Computed values

Q: What does r2SCAN+U give for the calcium chromium niobium oxide Ca2CrNbO6 (space group Fm-3m)?
A: The convex hull distance ΔE_hull is 82 meV/atom and the crystallographic density Dx is 4.52 g cm⁻³.

Q: What does DFT (r2SCAN) give for the hafnium nickel germanide Hf2NiGe (space group P21/m)?
A: The mean Hf Bader volume is 14.8 Å^3, the mean Ni Bader volume is 18.2 Å^3 and the mean Ge Bader volume is 21.4 Å^3.

Task: estimate the DFT (r2SCAN) result for PdAgZn14 intermetallic (space group P4/mmm).
Answer: ε′(633 nm) -28 and imaginary part of the dielectric constant at a wavelength of 633 nm 21

Task: estimate the DFT (r2SCAN) result for Sc5Au4Zn (space group P4/mmm).
Answer: ħω_p 4.82 eV, root mean square (RMS) electron velocity on the Fermi surface 5.43 ×10⁵ m/s, ρλ 11.9 ×10⁻¹⁶ Ω m², plasma frequency along the direction where it is lowest 3.95 eV, maximum Drude plasma frequency 5.21 eV and best-axis ρλ 10.2 ×10⁻¹⁶ Ω m²

Task: estimate the r2SCAN+rVV10 with HSE06 band edges result for a hexagonal Sc5Si3 (10-10)/tetragonal BaTiO3 (110) stack (remark: this method failed a lab check: a barrier's change between two metals on one substrate).
Answer: ΦBn 0.0416 eV and ΦBp 3.24 eV

Q: What does r2SCAN+rVV10 give for ZrNCl (space group R-3m) (remark: without LO-TO splitting)?
A: The highest-frequency Γ mode without LO–TO splitting is 625 cm-1.
As measured, it has a highest zone-centre phonon of 601 cm⁻¹ (Raman scattering).

Task: estimate the r2SCAN+rVV10 with HSE06 band edges result for Ti on the Li site (Ti_Li) in lithium thallium titanium sulfide Li3TlTiS4 (space group P-43m).
Answer: acceptor ionization energy (0/-1) 3.29 eV and (0/-1) CTL below the CBM 0.31 eV

Task: estimate the r2SCAN+rVV10 result for MoSeS (space group P-3m1).
Answer: mean force-constant self-term for Mo 381 N/m, mean force-constant self-term for Se 196 N/m and mean force-constant self-term for S 199 N/m

Task: estimate the r2SCAN + spin-orbit coupling result for electron carriers in strontium rhodium niobium oxide Sr4RhNbO8 (space group Cmmm).
Answer: peak relaxation-time-normalized power factor at 300 K 9.0 ×10¹⁰ W/(m K² s), peak relaxation-time-normalized power factor at 600 K 17 ×10¹⁰ W/(m K² s) and peak relaxation-time-normalized power factor at 900 K 24 ×10¹⁰ W/(m K² s)

Q: What does r2SCAN shifted to the HSE06 gap give for Cs3Sc(AsO4)2 (space group P-3m1)?
A: The threshold energy for direct absorption of 1 per micrometer is 6.43 eV, the computed absorption onset energy minus bandgap is 0.58 eV, the threshold energy for direct absorption of 10 per micrometer is 6.83 eV, the direct-transition absorption coefficient α(589 nm) is 0.00 per μm and the maximum theoretical PV efficiency for a 0.5-micrometer-thick absorber (direct absorption only) is 0.0 %.

Q: What does DFT (r2SCAN) give for BaPdTlPb intermetallic (space group Cmc21)?
A: The ħω_p is 3.76 eV, the root mean square (RMS) electron velocity on the Fermi surface is 5.86 ×10⁵ m/s, the ρλ is 21.6 ×10⁻¹⁶ Ω m², the plasma frequency along the direction where it is lowest is 3.61 eV, the maximum Drude plasma frequency is 3.92 eV and the best-axis ρλ is 18.9 ×10⁻¹⁶ Ω m².

Task: estimate the hybrid DFT (HSE06) result for Ni5Li2Sn intermetallic (space group I4/mmm).
Answer: computed band gap Eg 0.00 eV

Q: What does GFN1-xTB (tight binding) give for zinc-blende SiGe (space group F-43m) (+2.25% uniaxial strain along [110]) (remark: without LO-TO splitting)?
A: The highest-frequency Γ mode without LO–TO splitting is 333 cm-1.
When Si0.5Ge0.5 (diamond-type random alloy, Fd-3m) is measured, the highest zone-centre phonon is 490 cm⁻¹ (film, 300 K, Raman scattering).

Q: What does r2SCAN with HSE06 band edges give for interstitial Lu in X2-Lu2SiO5 (space group C2/c) (in the growth that favours it most)?
A: The defect formation energy of the +3 charge state for EF at the valence band edge is -7.05 eV, the defect formation energy of the +2 charge state for EF at the valence band edge is -2.44 eV, the defect formation energy of the +1 charge state for EF at the valence band edge is 2.76 eV, the defect formation energy of the 0 charge state for EF at the valence band edge is 8.26 eV and the defect formation energy of the -1 charge state for EF at the valence band edge is 14.14 eV.

Task: estimate the MACE-MPA-0 (machine-learned potential) result for PbSiTeO6 (space group P-6c2).
Answer: compression modulus 103 GPa

Q: What does vdW-DF2 give for Sr2N2S (space group C2/c)?
A: The electronic density of states near the Fermi level (within about 0.4 eV) is 0.611 states/eV per atom.